Simulation summary

formula, space group, system, functional, γ_el [mJ/(mol K²)], measured
SrNiCu2(11-20), R-3m, t_film = 4.1 Å, PBEsol+DMFT, 8.884, -
Ni3AgN, Pm-3m, -, PBEsol+DMFT, 27.040, -
BaNi2P2, I4/mmm, +1.2% equibiaxial strain in (001), PBEsol+DMFT, 8.955, -
YSc2Ni3, P4/mmm, -, PBEsol+DMFT, 10.746, -
NiAuPb2, P-3m1, -, PBEsol+DMFT, 6.216, -
Au4Pd3, I4/mmm, on the lattice of Au4Cu3, PBEsol+DMFT, 6.405, -
A15 trimolybdenum silicide (Mo3Si), -, -, PBEsol+DMFT, 5.176, -
PtNi7, P-6m2, -1.2% equibiaxial strain in (0001), PBEsol+DMFT, 141.76, -
LaYRhCu(1 1 0), F-43m, t_film = 4.9 Å, PBEsol+DMFT, 8.412, -
TiAu2(1 0 1), I4/mmm, t_film = 9.5 Å, PBEsol+DMFT, 20.601, -
VFe3, Pm-3m, -0.5% uniaxial strain parallel to [111], PBEsol+DMFT, 51.72, -
IrNi, R-3m, -, PBEsol+DMFT, 10.240, -
VSn4S10, P-3m1, same cell size and shape as VSn4Se10, PBEsol+DMFT, 77.09, -
Sr3NiO, Pm-3m, -, PBEsol+DMFT, 14.235, -
VSn2S3Te2Se, Cm, -, PBEsol+DMFT, 36.711, -
VReSe4, Cm, at 4 GPa, PBEsol+DMFT, 5.514, -
Y3Co7Ru2, R-3m, -, PBEsol+DMFT, 106.93, -
Sc4CoCu3, P4/mmm, -, PBEsol+DMFT, 19.456, -
RuCo4AlSi4, Amm2, -, PBEsol+DMFT, 36.88, -
CoPt2Ni5, Cmmm, same cell size and shape as CoFe2Ni5, PBEsol+DMFT, 74.680, -
InNiO3, R3c, -, PBEsol+DMFT, 13.810, -
CuNi2Co3, P4/mmm, -, PBEsol+DMFT, 114.06, -
MoZr2Se3Te3, P3m1, -, PBEsol+DMFT, 6.651, -
Co3Cu, P63/mmc, -, PBEsol+DMFT, 141.20, -
Hf2PdAg, P4/mmm, -, PBEsol+DMFT, 10.176, -
CoRu5Sn6, C2/m, +2.4% equibiaxial strain in (001), PBEsol+DMFT, 68.20, -
L12 Ni3Sn, Pm-3m, -, PBEsol+DMFT, 9.204, "Ni3Sn (P63/mmc): Sommerfeld coefficient 9 mJ/(mol K²) (from the heat capacity, on a polycrystal)"
PrNiC2, Amm2, -, PBEsol+DMFT, 4.932, -
TiRh2Li, P4/mmm, on the lattice of TiRh2Zn, PBEsol+DMFT, 4.672, -
Mg2NiAl, P63/mmc, +0.75% uniaxial strain parallel to [1-100], PBEsol+DMFT, 3.496, -
CaMgCo4, F-43m, "+1.5% uniaxial deformation along [001], cell otherwise fixed", PBEsol+DMFT, 132.00, -
Ti4TaCrC4, P3m1, -, PBEsol+DMFT, 16.85, -